First-principles data

* YC (Fm-3m): r2SCAN, at 300 K with vibrations phonon-corrected volume V at 300 K from the r2SCAN meta-GGA 16.61 A^3/atom
* Nd3Au3Bi4 (I-43d), (211) surface, ending in Au over Bi: r2SCAN+rVV10 work function φ 4.43 eV
* SbO(AsO4) (P212121), As on Sb's site: r2SCAN with HSE06 band edges 300 K emission peak width (FWHM) for capture of a CBM electron by the +1 charge state 0.73 eV
* Ag2 Ba1 Mg2 Sn2 (No. 166): r2SCAN meta-GGA DOS(EF) 0.28 per eV per atom
* F3 O1 Ru1 (No. 19), at a temperature of 600 K: r2SCAN meta-GGA ω at 50% κph accumulation (100 nm grains) 62 cm-1, ω at 90% κph accumulation (100 nm grains) 307 cm-1
* amorphous Al40Si30Mg23P7 oxide: r2SCAN with HSE06's shift (remark: a learned potential made the glass) computed optical band gap (Tauc) 5.998 eV, optical constant n at 633 nm 1.600
* Hf1 Mo1 N6 Ti4 (No. 123): HSE06 hybrid DFT density of states within about 0.4 eV of the Fermi energy 0.387 states/eV per atom
* Pd1 Rh2 Y5 (No. 140): r2SCAN meta-GGA magnetization M 0.07 μ_B/atom
* Hf1 Pt4 Sb4 Ti2 (No. 40): HSE06 hybrid DFT V/N 21.5 A^3/atom
* C1 Cd1 F1 K1 O3 (No. 188), neutral Vac_F, 42 atoms per supercell: evGW@r2SCAN computed largest Eg near the Fermi energy 2.767 eV, computed highest occupied to lowest unoccupied eigenvalue gap 2.712 eV; vs observed: undoped C1 Cd1 F1 K1 O3 (P-6m2): optical gap = 5.11 eV (powder, diffuse reflectance)
* PdAg4Au7 (P-1): r2SCAN meta-GGA formation enthalpy -0.09 eV per atom
* CTe2 (Pnma): HSE06+D3 me* 0.90 m_e
* C6 Cs2 Fe1 N6 Rb1 (No. 14), (010) face, top layer N (out of CN2), then CN (out of CN2), C, Cs, N, C, RbFe, C, N, Cs, C, CN2, CN2 and C, from the bulk band edges: HSE06 hybrid DFT surface electron affinity χ 4.74 eV
* LiSr3FeO6 (R-3c): r2SCAN+U computed Eg 1.62 eV
* trigonal BaSi2 (No. 164), -2.4% [11-20] uniaxial strain: r2SCAN meta-GGA computed Eg 0.00 eV; vs observed: unstrained BaSi2 (orthorhombic): band gap = 1.3 eV (polycrystal, resistivity vs temperature)
* Ir1 V5 (No. 65): DFT (PBEsol) compression modulus 238 GPa
* hollandite-type KAlTi3O8 (No. 8): HSE06 hybrid DFT computed Eg 4.27 eV
* PdTe2 (Pa-3), at 4 GPa: PBEsol+DMFT largest persistent d-electron local moment in the paramagnet 0.041 μ_B, maximum instantaneous local moment of a d shell 0.786 μ_B, quasi-particle mass in units of the bare band mass 1.023
* Cs4 F3 O2 (No. 15): r2SCAN+rVV10 me* 22.00 m_e
* Al1 Ga1 Sc1 Zn1 (No. 47): r2SCAN meta-GGA interband ε2 at 3 eV 15, interband ε2 at 5 eV 12
* wurtz-kesterite Li2ZnSnSe4: r2SCAN meta-GGA Bader partial charge averaged over Li sites 0.88 e, Bader partial charge averaged over Zn sites 0.84 e, Bader partial charge averaged over Sn sites 1.32 e, Bader partial charge averaged over Se sites -0.98 e
* Cu1 Dy2 O14 S2 Te2 (No. 2): r2SCAN+U (remark: 4f levels left out) energy above hull (E_hull) 0.0 meV atom⁻¹, ρ 5.54 g cm⁻³, M_tot (excl. 4f) 0.00 μB per formula unit, energy of formation including the spin-orbit interaction -2.092 eV per atom
* KAlMo2O8 (P-3m1): GW (G0W0 from r2SCAN) computed minimum vertical gap between the valence and conduction bands 6.80 eV, QP weight at the VBM 0.76, Z_CBM 0.80, computed E_gap with SO coupling 6.80 eV, computed spin-orbit-corrected direct band-gap energy 6.80 eV
* Li2 Se3 Si1 (No. 44): LAK direction-averaged hole mass mh (harmonic mean) 0.949 m_e
* Sr4Pt (Cmce): r2SCAN+rVV10 real part ε1 of the complex permittivity for 633 nm light -6.7, dielectric loss factor ε″ at 633 nm wavelength 7.0
* cubic SrTe(100)/hexagonal CdS(10-10): r2SCAN+rVV10 work of interfacial separation 0.515 J m-2, minimum distance across the interface d_min 2.91 angstrom, interfacial dipole -1.40 eV
* Nb3 O6 Ti1 (No. 148), (11-20) face, top layer O, then O (out of NbO2), NbO (out of NbO2) and NbO: r2SCAN+U outward displacement of the outermost O atoms relative to the slab centre -0.14 angstrom
* O3 Ti5 Zr1 (No. 157): DFT-LDA V/N 12.3 A^3/atom
* Cu1 Ni1 Sr2 (No. 160), (11-20) face, film thickness 6.2 Å: HISS (remark: doubtful: it includes the strain energy of another functional's geometry) surface energy σ 0.65 J m-2
* As1 Ca1 Cu1 (No. 194), CB electrons: HSE06 + spin-orbit coupling max. power factor/τ (T = 300 K) 25 ×10¹⁰ W/(m K² s), max. power factor/τ (T = 600 K) 82 ×10¹⁰ W/(m K² s), max. power factor/τ (T = 900 K) 130 ×10¹⁰ W/(m K² s)
* CaNi2Ge2 (I4/mmm), (001) surface, no spin: r2SCAN meta-GGA work function φ 2.39 eV
* As1 C1 Ta3 (No. 63): r2SCAN meta-GGA plasma frequency 4.73 eV, rms Fermi velocity ⟨v_F²⟩^(1/2) 5.80 ×10⁵ m/s, ρ0λ product 13.5 ×10⁻¹⁶ Ω m², minimum plasma frequency 3.69 eV, max. plasma freq. 5.38 eV, ρλ product along the best axis 11.4 ×10⁻¹⁶ Ω m²